{"formula": "Ca4TiN4", "sg": "P-43m", "xc": "HSEsol", "volume [Å³ per atom]": 14.5, "experiment": "Ca4TiN4 (P-1): volume = 15.77 Å³/atom (diffraction)"}
{"formula": "Ti2VO4", "sg": "Fdd2", "xc": "r²SCAN+U", "mean Bader basin volume (Ti) [Å³]": 8.4, "mean Bader basin volume (V) [Å³]": 8.9, "mean Bader basin volume (O) [Å³]": 12.2}
{"formula": "CaC2", "sg": "P-1", "xc": "r²SCAN", "density [g/cm³]": 2.44, "energy above competing phases [meV/atom]": 91, "cohesive energy [eV/atom]": 5.91, "experiment": "CaC2 (I4/mmm): density = 2.22 g/cm³ (specific gravity)"}
{"formula": "YAuSi", "sg": "P63/mmc", "case": "same cell size and shape as YCuSi", "xc": "PET-OMat-S (machine-learned potential)", "bulk modulus [GPa]": 156}
{"formula": "HfPt7", "sg": "Fm-3m", "xc": "HSE06", "volume [Å³ per atom]": 15.6}
{"formula": "KCrW2O8", "sg": "P-3m1", "xc": "r²SCAN+U", "magnetic moment [μB per atom]": 0.00}
{"formula": "Pb3HgS2Te2", "sg": "P3m1", "case": "on the lattice of Cd3HgS2Te2", "xc": "PBEsol", "remark": "without LO-TO splitting", "highest zone-center phonon [cm⁻¹]": 261}
{"formula": "ScCoGe(10-10) slab", "sg": "P-62m", "case": "22.0 Å thick film", "xc": "PBEsol", "surface energy [J/m²]": 2.19}